DFT results

* bcc Sn: DFT-LDA calculated Eg 0.0 eV [experiment: Sn (α (gray tin)): band gap 0.0 eV]
* AuNaTe (space group P6₃/mmc): HSE06+D3 calculated Eg 0.0 eV
* Ti7C3O5 (space group P3m1): r²SCAN+rVV10 calculated Eg 0.0 eV
* Ba2InNbO6 (space group P4/mmm), +3% biaxial strain in the (001) plane: r²SCAN calculated Eg 0.5 eV
* Ca₃H₄O₅ (space group R3̄m): HSE calculated Eg 5.7 eV
* NaNbO3 (space group R3c): HSE calculated Eg 4.4 eV [experiment: NaNbO3 (Pbcm): band gap 3.4 eV (approximate typical value)]
* S₄TaTl₃ (space group P4̄3m): HSE06 with spin-orbit coupling calculated Eg 3.7 eV [experiment: S4TaTl3 (I-43m): optical gap 2.6 eV (optical transmittance edge)]
* Cl₄CsLi₂Tl (space group P4̄m2): DD-r²SCANH with spin-orbit coupling calculated Eg 6.0 eV
* AlBO₃ (space group Pna2₁): HSE calculated Eg 7.4 eV
* H₄Na₂Pd (space group I4/mmm): DD-r²SCANH with spin-orbit coupling calculated Eg 4.7 eV
* rock-salt BaTe (space group Fm-3m), at 2 GPa: PBE+D4 calculated Eg 1.3 eV
* CaO₆Sr₂Te (space group P2₁/c): HSE calculated Eg 5.4 eV [experiment: band gap 3.75 eV (monoclinic double perovskite, ceramic, UV-vis diffuse reflectance)]
* CuAu-ordered GaInP₂ (space group P4̄m2), biaxially strained by -1.5% in the (001) plane: rev-vdW-DF2 calculated Eg 0.8 eV [experiment: unstrained GaInP2 (alloy, F-43m): band gap 1.9 eV (295 K)]
* NiAs-type ScTe: PW91 calculated Eg 0.0 eV
* YSCl (space group Pmmn): HSE calculated Eg 3.9 eV
* LaLiSe₈W₂ (space group I4̄): GGA-PBEsol calculated Eg 0.4 eV
* F₃Rb (space group I4/mcm): PBE0 calculated Eg 5.5 eV
* LiPt3B (space group P-62m): r²SCAN calculated Eg 0.0 eV
* S₃Sb₂ (space group C2/m): PBE+D3(BJ) calculated Eg 0.8 eV [experiment: S3Sb2 (orthorhombic): band gap 1.7 eV (0 K, approximate)]
* AsCsSn (space group P6₃mc), start: r²SCAN: GW (G₀W₀@r²SCAN) calculated Eg 0.7 eV
* AlCrF₅ (space group P1̄): r²SCAN+U calculated Eg 3.5 eV
* Hf₂Mg₃O₇ (space group P1̄): HSEsol calculated Eg 6.1 eV
* RbS₄Sn (space group P2₁/c): r²SCAN+rVV10 calculated Eg 1.7 eV [experiment: RbS4Sn (β, orthorhombic): band gap 2.14 eV]
* NbReTe (space group F4̄3m): r²SCAN calculated Eg 0.1 eV